First-principles data

## rhombohedral GaF3
PBEsol+D3(BJ) results
atomic volume: 11 Å³/atom
experimental value: volume = 11.77 Å³/atom (293 K, diffraction)

## Ba1 H1 Sb1 (space group P21/m)
r²SCAN results
atomic volume: 30 Å³/atom

## AlBN2 (space group P-4m2)
TPSS results
atomic volume: 8 Å³/atom

## double perovskite Ba2LuSbO6
r2SCANh results
atomic volume: 15 Å³/atom

## Ga3 Pd7 (space group C2/m)
r²SCAN results
atomic volume: 15 Å³/atom

## Cr2 K1 La1 O6 (space group P4/mmm)
GGA-PBE results
atomic volume: 11 Å³/atom

## Pt1 Sc1 Si1 (space group Pnma)
GGA-PBE results
atomic volume: 17 Å³/atom

## C1 Ta2 Zn1 (space group P63/mmc)
GGA-PBEsol results
atomic volume: 14 Å³/atom

## Cd1 Na2 S4 Sn1 (space group Pc)
r²SCAN results
atomic volume: 27 Å³/atom

## CdHgS2 (space group P-4m2)
DFT-LDA results
atomic volume: 24 Å³/atom

## AgSbSe2 (space group R-3m)
r²SCAN results
atomic volume: 24 Å³/atom

## Cl3 La1 (space group Pm-3m)
GGA-PBE results
atomic volume: 23 Å³/atom